SiC [#173], start: r²SCAN, carriers: holes by G0W0 from r2SCAN -> G0W0 hole effective mass along the lightest direction 0.44 mₑ, one-shot GW effective mass of holes in the heaviest direction 3.58 mₑ, assured hole DOS mass m_dh from single-shot GW 1.47 mₑ, G0W0 Fermi surface complexity factor for holes 1.6, assured G₀W₀ valence-band complexity factor 1.6
OsSe₂ [#12] by r2SCAN+rVV10 -> formation enthalpy -0.22 eV per atom [experiment: OsSe2 (Pa-3): formation enthalpy -136 kJ/mol (powder, 298 K, torsion effusion decomposition pressures)]
Tb6CoTe2 [Pmc21] by r2SCAN+rVV10 (remark: 4f levels left out) -> D(E_F) with spin-orbit interaction 0.82 per eV per atom
Y₂MnGe₃ [#25] by DFT (r2SCAN) -> Y 4d electron count per atom (filled states) 2.1, barycentre of the filled part of the Y 4d band referenced to the Fermi energy -2.49 eV, Mn 3d electron count per atom (filled states) 5.6, barycentre of the filled part of the Mn 3d band referenced to the Fermi energy -3.13 eV, Ge 4s electron count per atom (filled states) 1.3, barycentre of the filled part of the Ge 4s band referenced to the Fermi energy -9.27 eV
trigonal V₆C₅, absolute temperature 300 K by DFT (r2SCAN) -> third-order anharmonic force in classically sampled thermal configurations as a percent of the harmonic force 11, percentage contribution of four-phonon processes to the scattering of heat-carrying phonons 2, coherences' conductivity κ_C as a percentage of total lattice thermal conductivity 2
Fe₅NbO₁₀ [#2] by r2SCAN+U -> formation enthalpy -1.95 eV per atom
PtCu₄Si [#12] by DFT (r2SCAN) -> avg. Bader vol. (Pt) 18.2 Å^3, avg. Bader vol. (Cu) 10.9 Å^3, avg. Bader vol. (Si) 11.8 Å^3
Rb3Bi2ZrTe6 [C2/m] by r2SCAN+rVV10 -> Curie–Weiss θ 23 K
C4H6CdClN2O4P [P-1] by r2SCAN+rVV10 -> V/N 10.7 Å³ per atom [experiment: volume 11.24 Å³/atom (293 K, diffraction)]
NiPS4 [C2/m] by r2SCAN+rVV10 -> relative change in magnetic moment per unit volumetric strain, (dM/M)/(dV/V) 0.07, bulk modulus of elasticity 30.3 GPa
Hf₂TiSiO₈ [#35], (001)-plane biaxial strain: -3%, cell clamped out of plane by WC -> theoretical bandgap energy 2.26 eV
WBrCl₃ [#2] by r2SCAN+U+rVV10 -> W spin moment magnitude (with SOC) 1.19 μ_B
Lu₄PdPtAl₂ [#25] by r2SCAN-L -> average DOS within approximately ±0.2 eV of the Fermi level 0.812 states/eV per atom
pentlandite-type FeCo₈S₈, neutral Co-on-S antisite defect (5-fold site), 34-atom host supercell by DFT (r2SCAN) (remark: doubtful) -> average DOS within approximately ±0.4 eV of the Fermi level 0.520 states/eV per atom, spin polarization near the Fermi level -9.06 %, M_tot per cell 6.753 μ_B, max. atomic spin moment m_s 2.230 μ_B
CoZn3 [I4/mmm] by DFT (r2SCAN) (remark: the magnetic order is undecided) -> net magnetic moment μ 0.00 Bohr magnetons per atom
CoP [Pnma], (101) surface, ending in P over P and 2 Co by DFT (r2SCAN) -> surface formation energy 1.36 J/m2
TaAs [#109], absolute temperature 600 K by DFT (r2SCAN) -> median mean free path of heat carriers 68 nm, median velocity of the phonons responsible for heat conduction 2.7 km s⁻¹, median relaxation time of heat-carrying phonons 24 ps
double perovskite CaFeTi₂O₆ by r2SCAN+U -> Ti quadrupolar coupling magnitude 14.7 MHz, Ti NQR frequency ν_NQR (highest line) 3.05 MHz
C9H11ClN2O [P-1] by r2SCAN+rVV10 -> formation enthalpy -0.24 eV per atom
Na₂YBiTe₃Se [#6] by hybrid DFT (HSE06) -> theoretical bandgap energy 2.14 eV
RhGa₂Sn [#63] by DFT (r2SCAN) -> distance between the nearest rhodium and tin atoms 2.61 angstrom, nearest-neighbour Ga–Ga distance 2.64 angstrom
FeCuGe₄ [#140] by r2SCAN + spin-orbit coupling -> MCA constant 0.23 MJ/m³, MCA energy 0.13 meV per magnetic atom
FrGd₂CuS₄ [#63] by r2SCAN+rVV10 -> Gd spin moment magnitude (with SOC) 6.93 μ_B
Im-3m W(100) on Pmn21 Cu2HgSiS4(110) by r2SCAN+rVV10 (remark: this method failed a lab check: work of separation) -> W_sep 2.79 J/m2
ordered Cd₀.₇₅Zn₀.₂₅S [#215] by DFT (r2SCAN) (remark: signs depend on the cell's orientation) -> second-order NLO tensor element d14 14.4 pm/V
telluronevskite (Bi₃TeSe₂) by r2SCAN+rVV10 -> shear modulus μ 19.1 GPa, Young's modulus (Y) 48.3 GPa, Poisson's ratio ν 0.26, crystallographic density D_x 7.97 g cm⁻³, bulk modulus of elasticity 30.7 GPa, elastic anisotropy index Aᵁ 2.1
Rb₃Ho(BO₃)₂ [#164] by DFT (r2SCAN) -> electron DOS mass m_de 0.56 mₑ, effective density of states at the conduction band edge at 300 K 1.1e+19 cm^-3, E_CB2 − E_CB1 2.10 eV, hole mass 2.2 mₑ, hole density-of-states effective mass 3.9 mₑ, effective density of states for holes at T = 300 K 1.9e+20 cm^-3
Mg2NiAu [Fm-3m] by SCAN+rVV10 -> formation enthalpy -0.47 eV per atom
Ag₂CdSnSeS₃ [#8], Nd dopant on a Cd site, under the most favorable growth conditions for the defect by r2SCAN+rVV10 with HSE06 band edges -> defect formation energy E^f for a mid-gap Fermi level 1.30 eV
BaGe [Cmcm] by r2SCAN + spin-orbit coupling (remark: The undoped crystal's own electrons and holes change the coefficient by 10 μV/K or more up to 10²⁰ per cm³ at 300 K, up to 10²¹ at 600 K and up to 10²¹ at 900 K, and the second set's often at heavier doping and lower temperature too. Those values, of which some even have their sign reversed, hang on the overlap, and on giving electrons and holes the same relaxation time. r2SCAN can close a real gap. HSE06 gives these bands no gap) -> intrinsic carrier concentration at 300 K 3.2e+20 cm^-3, intrinsic carrier concentration at 600 K 3.8e+20 cm^-3, intrinsic carrier concentration at 900 K 4.8e+20 cm^-3
Ca₂AgIn [#225] by DFT (r2SCAN) -> net magnetic moment μ 0.00 Bohr magnetons per atom
PdNi₂InSb [#156] by HISS -> lowest zone-center optical phonon frequency (negative if imaginary) 93.10 cm^-1